compound & symmetry & system & method & remark & result & lab value \\
\hline
Sr$_2$RhPt$_3$ & R$\bar{3}$m & - & r²SCAN & - & EFG V$_{zz}$ (Sr) -0.05 ×10²¹ V/m²; asymmetry parameter of the electric field gradient at Sr 0.00; size of the Sr NMR quadrupolar coupling C$_Q$ 0.390 MHz; highest Sr NQR frequency 0.065 MHz; EFG V$_{zz}$ (Rh) -6.27 ×10²¹ V/m²; asymmetry parameter of the electric field gradient at Rh 0.00 & - \\
Sc$_3$Ga$_2$Al$_4$ & C2/m & - & r²SCAN & - & average partial charge on scandium by Bader partitioning 1.36 e; average partial charge on gallium by Bader partitioning -1.93 e; average partial charge on aluminum by Bader partitioning -0.06 e & - \\
ThSe$_2$ & Pnma & - & r2SCAN+rVV10 & - & net magnetic moment μ 0.0 Bohr magnetons per atom & - \\
cubic NiAl (110)/cubic ZrC (100) stack & - & - & r2SCAN+rVV10 & - & interfacial work of separation 2.16 J m-2; minimum atom–atom distance between film and substrate 1.96 Å; ΔΦ (NiAl relative to ZrC) 0.74 eV & - \\
Dy$_4$NiHg & F$\bar{4}$3m & - & PBEsol+DMFT at 600 K with a fixed double counting, paramagnetic & 4f levels left out; 4f moments left out & gap in the paramagnetic DMFT spectral function 0.0 eV; largest single-axis instantaneous local moment from dynamical mean-field theory 1.02 μB; largest long-lived local moment along one axis in paramagnetic DMFT 0.02 μB & - \\
InGaV$_2$O$_6$ & P$\bar{6}$m2 & - & r2SCAN+U & - & average volume per atom 11 Å^3/atom & - \\
V(SH)S & P2$_1$/m & - & r2SCAN+rVV10 & - & net magnetic moment μ 0.0 Bohr magnetons per atom & - \\
WO$_3$ & P$\bar{4}$2$_1$m & $\mathrm{Ru_{W}}$, 1 out of 8 & MS-PBEl & - & total spin magnetic moment of the cell 2 μB; maximum spin magnetic moment on a single atom 1.018 μB & - \\
β-Ga$_2$O$_3$ & C2/m & +2.4% (100) biaxial strain & r²SCAN & - & lowest zone-center optical phonon frequency (negative if imaginary) 108.1 cm⁻¹; relative permittivity ε$_r$ (electronic contribution, averaged over directions) 3.834; orientationally averaged refractive index in the long-wavelength limit 1.958 & unstrained Ga2O3 (C2/m): refractive index = 1.88 (single crystal, at 980 nm, higher of two values); unstrained Ga2O3 (β, C2/m): electronic permittivity = 3.6 \\
TaN (10$\bar{1}$0) [P$\bar{6}$m2]/orthorhombic Mg$_2$SiO$_4$ (100) stack & - & - & r2SCAN+rVV10 & - & minimum atom–atom distance between film and substrate 2.03 Å; interface dipole 1.24 eV & - \\
La$_2$Mn$_3$IrSi$_4$ & P$\bar{4}$m2 & - & r²SCAN & - & total m$_s$ (with SOC) 3.60 μB per formula unit & - \\
P4/nmm PbClF(001) on P4/nmm LaSF(001), fit 2 & - & - & r2SCAN+rVV10 & - & interfacial work of separation 0.234 J m-2; minimum atom–atom distance between film and substrate 3.29 Å; interface dipole -0.226 eV & - \\
CsPd$_2$F$_5$ & Imma & - & r²SCAN & - & max. atomic-sphere spin moment m$_s$ 1.35 μB; average spin splitting in the highest 1 eV of occupied states 0.048 eV; average spin splitting in the lowest 1 eV of unoccupied states 0.096 eV; min E(other magnetic orders) − min E(altermagnetic orders) 3.3 meV per magnetic atom & - \\
Cs$_3$PdBr$_5$ & P4/mbm & - & r2SCAN+rVV10 & - & hole effective mass in the ab plane 5.2 m_e; effective hole mass along the crystallographic c axis 3.8 m_e & - \\
substitutional Pb on Ge or Si sites at the Si$_{0.75}$Ge$_{0.25}$/Si(001) interface & - & 1.69·10¹⁴ at./cm² & r²SCAN & the alloy is an ordered stand-in & relative energy (Ge site in the 2nd atomic layer of Si$_{0.75}$Ge$_{0.25}$ vs. main interface site) 0.01 eV; energy at the Si site in bulk Si$_{0.75}$Ge$_{0.25}$ relative to the main interface site 0.01 eV & - \\
C14H14CuN4O8 & P-1 & - & HSE06 & - & calculated minimum vertical gap between the valence and conduction bands 4.36 eV & - \\
CoFeS$_4$ & P2/m & - & r²SCAN & - & DOS at the Fermi level 0.19 per eV per atom & - \\
Y$_2$PdGa & Fm$\bar{3}$m & - & rMS-RPBEl & - & mean density of states in a window of roughly ±0.2 eV centred on E$_F$ 0.636 states/eV per atom; average electron speed at the Fermi level 4.796 10⁵ m/s & - \\
MgAl$_2$SiAs$_4$ & I$\bar{4}$2m & temperature: 300 & r²SCAN & - & phonon thermal conductivity κ$_{ph}$ in the direction where it is highest, from the Boltzmann equation with r2SCAN at 300 K 37.26 W/(m·K); directionally averaged lattice thermal conductivity κ$_l$ at 300 K for a monoisotopic composition (Peierls–Boltzmann equation, r2SCAN) 37.14 W/(m·K); four-phonon contribution to the total scattering rate of heat-carrying phonons at 300 K (BTE, r2SCAN) 11.0 %; phonon mean free path at which the normalized cumulative κ$_L$ reaches 0.5 (BTE with r2SCAN, T = 300 K) 356.7 nm; aa component of the lattice thermal conductivity tensor at 300 K (BTE with r2SCAN force constants) 36.66 W/(m·K); component of the lattice thermal conductivity tensor along b at 300 K (DFT-r2SCAN, BTE) 36.66 W/(m·K) & - \\
Ba2CaS3 & P-3m1 & Na substituting for Ba, 1 in 8 & HSE06 & doubtful: it includes the strain energy of another functional's geometry & energy of substitution 4.4 eV & - \\
Bi$_2$Fe$_4$O$_9$ & Pbam & - & r2SCAN+U & - & average volume per atom 14 Å^3/atom & volume = 13.43 Å³/atom (diffraction) \\
(NO)(IF$_5$)(NO$_3$) & P$\bar{1}$ & - & r2SCAN+rVV10 & - & elastic tensor component C$_{24}$ 0.4 GPa; elastic tensor component C$_{25}$ 0.4 GPa; elastic tensor component C$_{26}$ -3.9 GPa; elastic tensor component C$_{34}$ 0.5 GPa; elastic tensor component C$_{35}$ -0.8 GPa; elastic tensor component C$_{36}$ 2.4 GPa & - \\
Zr$_4$N$_3$ & R$\bar{3}$m & - & HSE06 & - & calculated E$_g$ 0.0 eV & - \\
Ba$_3$ScP$_3$ & P2$_1$/c & - & r2SCAN+rVV10 & - & hole effective mass perpendicular to the bc plane 1.4 m_e; hole effective mass along the b axis 3.2 m_e; effective hole mass along the crystallographic c axis 6.5 m_e & - \\